Simulation summary

[r2SCAN+rVV10] LuYTe3 (R-3, no. 148): volume = 34.1 Å³/atom
[PET-MAD-S 1.6 (machine-learned potential)] A15 niobium stannide: volume = 18.8 Å³/atom; vs measured: volume = 18.42 Å³/atom (diffraction)